Laboratory data

- LiMnGaF6 (P321, Z = 3, crystal structure determination): cell volume (lab-measured) 306.2 Å³, or 11.34 Å³ per atom
- Y2Si3N4O3 (P-421m, 24 atoms per cell, time-of-flight neutron powder diffraction): cell volume (lab-measured) 283.6 Å³, or 11.82 Å³ per atom
- La6Mg23Sb (Fm-3m, Z = 4, 298 K, diffraction): cell volume (lab-measured) 3185 Å³, or 26.54 Å³ per atom
- GdOCl (PbFCl type, P4/nmm, 6 atoms per cell): cell volume (lab-measured) 104.1 Å³, or 17.35 Å³ per atom